First-principles data

PBE predicts that Be [P6<sub>3</sub>/mmc, No. 194] (under an applied pressure of 6 GPa) has a minimum optical phonon frequency ω<sub>min</sub> at the Γ point (imaginary modes negative) of 482.3 cm^-1, an average linear thermal expansion coefficient at 300 K of 8.377 ppm/°C, an α<sub>⊥c</sub>(300 K) of 9.225 ppm/°C, a linear thermal expansion coefficient parallel to the c axis at 300 K of 6.680 ppm/°C, a Grüneisen constant γ at 300 K of 1.108 and a Cp (300 K) of 15.02 J/(mol K). Measurements on Be (A3, P63/mmc) at ambient pressure find a linear thermal expansion coefficient of 11 10⁻⁶/K (single crystal, along c). Measurements on Be (P63/mmc) at ambient pressure find a Grüneisen parameter of 1.16 and a heat capacity of 16.45 J/(mol K) (at STP). Measurements on Be (hcp, P63/mmc) at ambient pressure find a linear thermal expansion coefficient of 11.4 10⁻⁶/K. Measurements on Be (α, hcp, P63/mmc) at ambient pressure find a linear thermal expansion coefficient of 12 10⁻⁶/K (in the basal plane, 293 K).
PET-OMAD-S (machine-learned potential) gives antifluorite Rb2Te [Fm-3m] a minimum optical phonon frequency ω<sub>min</sub> at the Γ point (imaginary modes negative) of 71.49 cm^-1, an average linear thermal expansion coefficient at 300 K of 36.02 ppm/°C, a Grüneisen constant γ at 300 K of 1.592, a Cp (300 K) of 78.00 J/(mol K) and an entropy S at T = 298.15 K of 166.71 J/(mol K).
PBEsol gives BeSiZr [P6<sub>3</sub>/mmc, No. 194] a minimum optical phonon frequency ω<sub>min</sub> at the Γ point (imaginary modes negative) of 187.5 cm^-1, an average linear thermal expansion coefficient at 300 K of 6.848 ppm/°C, an α<sub>⊥c</sub>(300 K) of 6.026 ppm/°C, a linear thermal expansion coefficient parallel to the c axis at 300 K of 8.491 ppm/°C, a Grüneisen constant γ at 300 K of 1.333 and a Cp (300 K) of 58.44 J/(mol K).
PBEsol gives GaHSiSr [P3m1, No. 156] a minimum optical phonon frequency ω<sub>min</sub> at the Γ point (imaginary modes negative) of 130.7 cm^-1, an average linear thermal expansion coefficient at 300 K of 13.41 ppm/°C, an α<sub>⊥c</sub>(300 K) of 8.705 ppm/°C, a linear thermal expansion coefficient parallel to the c axis at 300 K of 22.83 ppm/°C, a Grüneisen constant γ at 300 K of 1.186 and a Cp (300 K) of 75.96 J/(mol K).
PBEsol gives akimotoite (MgO<sub>3</sub>Si) [R-3, No. 148] (under an applied pressure of 3 GPa) a minimum optical phonon frequency ω<sub>min</sub> at the Γ point (imaginary modes negative) of 290.6 cm^-1, an average linear thermal expansion coefficient at 300 K of 5.989 ppm/°C, an α<sub>⊥c</sub>(300 K) of 5.192 ppm/°C, a linear thermal expansion coefficient parallel to the c axis at 300 K of 7.582 ppm/°C, a Grüneisen constant γ at 300 K of 1.275 and a Cp (300 K) of 79.35 J/(mol K). Experimentally, MgO3Si (R-3) at ambient pressure has a linear thermal expansion coefficient of 8.13 10⁻⁶/K (298 to 876 K, X-ray cell volumes) and a heat capacity of 77 J/(mol K) (300 K, smoothed fit to three published calorimetric data sets). Experimentally, MgO3Si (ilmenite, R-3) at ambient pressure has a linear thermal expansion coefficient of 10 10⁻⁶/K (along c, 298 to 876 K). Experimentally, MgO3Si (orthorhombic) at ambient pressure has a Grüneisen parameter of 0.926 (298 K, from measured expansion, bulk modulus and heat capacity).
PET-OMAD-S (machine-learned potential) predicts that BeMgSe<sub>2</sub> [P3m1, No. 156] has a minimum optical phonon frequency ω<sub>min</sub> at the Γ point (imaginary modes negative) of 71.10 cm^-1, an average linear thermal expansion coefficient at 300 K of 7.189 ppm/°C, an α<sub>⊥c</sub>(300 K) of 2.345 ppm/°C, a linear thermal expansion coefficient parallel to the c axis at 300 K of 16.88 ppm/°C, a Grüneisen constant γ at 300 K of 0.712 and a Cp (300 K) of 87.64 J/(mol K).
PET-OMAD-S (machine-learned potential) predicts that Al<sub>2</sub>CuRh [P4/mmm, No. 123] has a minimum optical phonon frequency ω<sub>min</sub> at the Γ point (imaginary modes negative) of 133.3 cm^-1, an average linear thermal expansion coefficient at 300 K of 14.52 ppm/°C, a Grüneisen constant γ at 300 K of 2.306, a Cp (300 K) of 93.32 J/(mol K) and an entropy S at T = 298.15 K of 114.16 J/(mol K).
PBEsol gives hexagonal CrSi<sub>2</sub> a minimum optical phonon frequency ω<sub>min</sub> at the Γ point (imaginary modes negative) of 205.3 cm^-1, an average linear thermal expansion coefficient at 300 K of 7.511 ppm/°C, an α<sub>⊥c</sub>(300 K) of 8.124 ppm/°C, a linear thermal expansion coefficient parallel to the c axis at 300 K of 6.283 ppm/°C, a Grüneisen constant γ at 300 K of 1.646 and a Cp (300 K) of 61.38 J/(mol K). Experiment gives CrSi2 (P6422) a linear thermal expansion coefficient of 12.1 10⁻⁶/K (powder, 295 to 800 K, X-ray diffraction of Dasgupta et al.), a linear thermal expansion coefficient of 14.58 10⁻⁶/K (in the basal plane, 295 to 800 K, powder X-ray diffraction), a linear thermal expansion coefficient of 7.4 10⁻⁶/K (along c, 293 to 873 K), a Grüneisen parameter of 2 (295 K, approximate) and a heat capacity of 58.8 J/(mol K) (298 K).
PBEsol gives GaHSnSr [P3m1, No. 156] a minimum optical phonon frequency ω<sub>min</sub> at the Γ point (imaginary modes negative) of 106.9 cm^-1, an average linear thermal expansion coefficient at 300 K of 15.62 ppm/°C, an α<sub>⊥c</sub>(300 K) of 12.20 ppm/°C, a linear thermal expansion coefficient parallel to the c axis at 300 K of 22.46 ppm/°C, a Grüneisen constant γ at 300 K of 1.224 and a Cp (300 K) of 81.28 J/(mol K).
PET-OMAD-S (machine-learned potential) gives C15 NaPt2 [Fd-3m] a minimum optical phonon frequency ω<sub>min</sub> at the Γ point (imaginary modes negative) of 72.37 cm^-1, an average linear thermal expansion coefficient at 300 K of 9.280 ppm/°C, a Grüneisen constant γ at 300 K of 1.683, a Cp (300 K) of 72.69 J/(mol K) and an entropy S at T = 298.15 K of 111.81 J/(mol K).
PBEsol predicts that C49-Si<sub>2</sub>Ti has a minimum optical phonon frequency ω<sub>min</sub> at the Γ point (imaginary modes negative) of 197.0 cm^-1, an average linear thermal expansion coefficient at 300 K of 8.823 ppm/°C, a Grüneisen constant γ at 300 K of 1.435, a Cp (300 K) of 64.35 J/(mol K) and an entropy S at T = 298.15 K of 59.46 J/(mol K). In the lab, Si2Ti (C49, Cmcm) shows a linear thermal expansion coefficient of 10.9 10⁻⁶/K (343 to 643 K, from film stress on Si and sapphire substrates, substrate curvature). In the lab, Si2Ti (Fddd) shows a heat capacity of 65.5 J/(mol K) (298.15 K) and a standard entropy of 61.1 J/(mol K) (298.15 K).
PET-OMAD-S (machine-learned potential) predicts that C<sub>2</sub>NbTi [P4/mmm, No. 123] has a minimum optical phonon frequency ω<sub>min</sub> at the Γ point (imaginary modes negative) of 248.6 cm^-1, an average linear thermal expansion coefficient at 300 K of 7.277 ppm/°C, an α<sub>⊥c</sub>(300 K) of 7.510 ppm/°C, a linear thermal expansion coefficient parallel to the c axis at 300 K of 6.811 ppm/°C, a Grüneisen constant γ at 300 K of 1.964 and a Cp (300 K) of 72.92 J/(mol K).
PET-OMAD-S (machine-learned potential) gives AgMgSb [F-43m, No. 216] a minimum optical phonon frequency ω<sub>min</sub> at the Γ point (imaginary modes negative) of 132.2 cm^-1, an average linear thermal expansion coefficient at 300 K of 20.02 ppm/°C, a Grüneisen constant γ at 300 K of 2.100, a Cp (300 K) of 74.85 J/(mol K) and an entropy S at T = 298.15 K of 122.73 J/(mol K). In the lab, it shows a linear thermal expansion coefficient of 21 10⁻⁶/K (300 to 693 K, high-temperature powder X-ray diffraction).
PET-OMAD-S (machine-learned potential) gives GeSi<sub>7</sub> [P3m1, No. 156] a minimum optical phonon frequency ω<sub>min</sub> at the Γ point (imaginary modes negative) of 65.81 cm^-1, an average linear thermal expansion coefficient at 300 K of 2.645 ppm/°C, an α<sub>⊥c</sub>(300 K) of 6.189 ppm/°C, a linear thermal expansion coefficient parallel to the c axis at 300 K of -4.444 ppm/°C, a Grüneisen constant γ at 300 K of 0.396 and a Cp (300 K) of 164.32 J/(mol K).
PBEsol gives GaN<sub>2</sub>Sc [R-3m, No. 166] a minimum optical phonon frequency ω<sub>min</sub> at the Γ point (imaginary modes negative) of 134.7 cm^-1, an average linear thermal expansion coefficient at 300 K of 9.786 ppm/°C, an α<sub>⊥c</sub>(300 K) of 9.351 ppm/°C, a linear thermal expansion coefficient parallel to the c axis at 300 K of 10.66 ppm/°C, a Grüneisen constant γ at 300 K of 2.053 and a Cp (300 K) of 79.12 J/(mol K).
PBEsol predicts that AlB2-type B<sub>2</sub>Nb has a minimum optical phonon frequency ω<sub>min</sub> at the Γ point (imaginary modes negative) of 435.9 cm^-1, an average linear thermal expansion coefficient at 300 K of 5.594 ppm/°C, an α<sub>⊥c</sub>(300 K) of 3.003 ppm/°C, a linear thermal expansion coefficient parallel to the c axis at 300 K of 10.78 ppm/°C, a Grüneisen constant γ at 300 K of 1.694 and a Cp (300 K) of 49.53 J/(mol K). Experiment gives B2Nb (P6/mmm) a linear thermal expansion coefficient of 8 10⁻⁶/K (300 to 1300 K), a linear thermal expansion coefficient of 5.51 10⁻⁶/K (polycrystal, in the basal plane, 298 to 1023 K, high-temperature X-ray diffraction), a linear thermal expansion coefficient of 8.4 10⁻⁶/K (along c) and a heat capacity of 48 J/(mol K) (hexagonal).
PBEsol gives smithsonite (CO<sub>3</sub>Zn) [R-3c, No. 167] a minimum optical phonon frequency ω<sub>min</sub> at the Γ point (imaginary modes negative) of 150.5 cm^-1, an average linear thermal expansion coefficient at 300 K of 10.90 ppm/°C, a Grüneisen constant γ at 300 K of 1.460, a Cp (300 K) of 80.05 J/(mol K) and an entropy S at T = 298.15 K of 80.85 J/(mol K). In experiments on it, the linear thermal expansion coefficient is 9.07 10⁻⁶/K (calcite type, in the basal plane, 298 K), the heat capacity is 80.52 J/(mol K) (smithsonite, single crystal, 298 K) and the standard entropy is 82.4 J/(mol K) (smithsonite, 298 K).
PET-OMAD-S (machine-learned potential) predicts that Mo<sub>2</sub>W [I4/mmm, No. 139] has a minimum optical phonon frequency ω<sub>min</sub> at the Γ point (imaginary modes negative) of 155.6 cm^-1, an average linear thermal expansion coefficient at 300 K of 5.338 ppm/°C, an α<sub>⊥c</sub>(300 K) of 5.274 ppm/°C, a linear thermal expansion coefficient parallel to the c axis at 300 K of 5.464 ppm/°C, a Grüneisen constant γ at 300 K of 1.737 and a Cp (300 K) of 70.71 J/(mol K).
PBEsol predicts that Cu<sub>2</sub>GeLi [Fm-3m, No. 225] has a minimum optical phonon frequency ω<sub>min</sub> at the Γ point (imaginary modes negative) of 127.5 cm^-1, an average linear thermal expansion coefficient at 300 K of 20.73 ppm/°C, a Grüneisen constant γ at 300 K of 2.114, a Cp (300 K) of 94.48 J/(mol K) and an entropy S at T = 298.15 K of 128.48 J/(mol K).
PET-OMAD-S (machine-learned potential) predicts that calcite LuBO3 [R-3c] has a minimum optical phonon frequency ω<sub>min</sub> at the Γ point (imaginary modes negative) of 86.90 cm^-1, an average linear thermal expansion coefficient at 300 K of 10.38 ppm/°C, a Grüneisen constant γ at 300 K of 1.334, a Cp (300 K) of 88.35 J/(mol K) and an entropy S at T = 298.15 K of 110.05 J/(mol K). Measurements on LuBO3 (R-3c) find a linear thermal expansion coefficient of -0.33 10⁻⁶/K (in the basal plane, 293 K, high-temperature powder XRD).
PBEsol predicts that half-Heusler GeInLi has a minimum optical phonon frequency ω<sub>min</sub> at the Γ point (imaginary modes negative) of 183.0 cm^-1, an average linear thermal expansion coefficient at 300 K of 16.96 ppm/°C, a Grüneisen constant γ at 300 K of 1.320, a Cp (300 K) of 71.40 J/(mol K) and an entropy S at T = 298.15 K of 100.53 J/(mol K).
PBEsol gives wurtzite BN (under an applied pressure of 4 GPa) a minimum optical phonon frequency ω<sub>min</sub> at the Γ point (imaginary modes negative) of 468.8 cm^-1, an average linear thermal expansion coefficient at 300 K of 1.539 ppm/°C, an α<sub>⊥c</sub>(300 K) of 1.526 ppm/°C, a linear thermal expansion coefficient parallel to the c axis at 300 K of 1.564 ppm/°C, a Grüneisen constant γ at 300 K of 0.811 and a Cp (300 K) of 16.068 J/(mol K). In the lab, BN (wurtzite (w-BN), P63mc) at ambient pressure shows a linear thermal expansion coefficient of 2.7 10⁻⁶/K. In the lab, BN (wurtzite, P63mc) at ambient pressure shows a linear thermal expansion coefficient of 2.3 10⁻⁶/K (in the basal plane, 300 K), a linear thermal expansion coefficient of 2.7 10⁻⁶/K (along c, 300 K) and a heat capacity of 16.63 J/(mol K) (298 K).
PBEsol predicts that Ag<sub>2</sub>InMg [Fm-3m, No. 225] has a minimum optical phonon frequency ω<sub>min</sub> at the Γ point (imaginary modes negative) of 86.39 cm^-1, an average linear thermal expansion coefficient at 300 K of 22.95 ppm/°C, a Grüneisen constant γ at 300 K of 2.613, a Cp (300 K) of 102.20 J/(mol K) and an entropy S at T = 298.15 K of 174.68 J/(mol K).
PET-OMAD-S (machine-learned potential) predicts that HfSSi [P4/nmm, No. 129] has a minimum optical phonon frequency ω<sub>min</sub> at the Γ point (imaginary modes negative) of 98.05 cm^-1, an average linear thermal expansion coefficient at 300 K of 7.690 ppm/°C, an α<sub>⊥c</sub>(300 K) of 8.388 ppm/°C, a linear thermal expansion coefficient parallel to the c axis at 300 K of 6.296 ppm/°C, a Grüneisen constant γ at 300 K of 1.395 and a Cp (300 K) of 66.93 J/(mol K).
PBEsol gives CHfN<sub>2</sub>Ti<sub>2</sub> [I4/mmm, No. 139] a minimum optical phonon frequency ω<sub>min</sub> at the Γ point (imaginary modes negative) of 188.1 cm^-1, an average linear thermal expansion coefficient at 300 K of 7.475 ppm/°C, a Grüneisen constant γ at 300 K of 2.024, a Cp (300 K) of 115.92 J/(mol K) and an entropy S at T = 298.15 K of 107.70 J/(mol K).
PET-OMAD-S (machine-learned potential) gives IrRh<sub>2</sub>Ta [P4/mmm, No. 123] a minimum optical phonon frequency ω<sub>min</sub> at the Γ point (imaginary modes negative) of 126.3 cm^-1, an average linear thermal expansion coefficient at 300 K of 7.484 ppm/°C, a Grüneisen constant γ at 300 K of 2.299, a Cp (300 K) of 96.20 J/(mol K) and an entropy S at T = 298.15 K of 131.20 J/(mol K).
PBEsol predicts that Ni4GeSi3 [R3] has a minimum optical phonon frequency ω<sub>min</sub> at the Γ point (imaginary modes negative) of 106.3 cm^-1, an average linear thermal expansion coefficient at 300 K of 13.59 ppm/°C, a Grüneisen constant γ at 300 K of 2.282, a Cp (300 K) of 188.56 J/(mol K) and an entropy S at T = 298.15 K of 225.84 J/(mol K).
PBEsol predicts that SrZnSbF [P4/nmm] has a minimum optical phonon frequency ω<sub>min</sub> at the Γ point (imaginary modes negative) of 42.42 cm^-1, an average linear thermal expansion coefficient at 300 K of 17.44 ppm/°C, a Grüneisen constant γ at 300 K of 1.389, a Cp (300 K) of 97.28 J/(mol K) and an entropy S at T = 298.15 K of 152.04 J/(mol K).
PBEsol gives LiPSr [P6<sub>3</sub>/mmc, No. 194] a minimum optical phonon frequency ω<sub>min</sub> at the Γ point (imaginary modes negative) of 93.80 cm^-1, an average linear thermal expansion coefficient at 300 K of 13.87 ppm/°C, an α<sub>⊥c</sub>(300 K) of 18.79 ppm/°C, a linear thermal expansion coefficient parallel to the c axis at 300 K of 4.016 ppm/°C, a Grüneisen constant γ at 300 K of 1.144 and a Cp (300 K) of 67.89 J/(mol K).
PBEsol gives HfS<sub>4</sub>Sn [I-4, No. 82] a minimum optical phonon frequency ω<sub>min</sub> at the Γ point (imaginary modes negative) of 63.00 cm^-1, an average electronic part of the relative permittivity of 5.819, an average linear thermal expansion coefficient at 300 K of 24.54 ppm/°C, a Grüneisen constant γ at 300 K of 0.472, a Cp (300 K) of 137.34 J/(mol K) and an entropy S at T = 298.15 K of 218.82 J/(mol K).
PBEsol predicts that B20 PtAl [P213] (at 2.5 GPa) has a minimum optical phonon frequency ω<sub>min</sub> at the Γ point (imaginary modes negative) of 102.5 cm^-1, an average linear thermal expansion coefficient at 300 K of 8.631 ppm/°C, a Grüneisen constant γ at 300 K of 2.109, a Cp (300 K) of 46.14 J/(mol K) and an entropy S at T = 298.15 K of 60.76 J/(mol K).
PET-OMAD-S (machine-learned potential) predicts that AgAl<sub>3</sub> [R-3m, No. 166] has a minimum optical phonon frequency ω<sub>min</sub> at the Γ point (imaginary modes negative) of 86.12 cm^-1, an average linear thermal expansion coefficient at 300 K of 20.92 ppm/°C, a Grüneisen constant γ at 300 K of 2.324, a Cp (300 K) of 96.76 J/(mol K) and an entropy S at T = 298.15 K of 122.12 J/(mol K).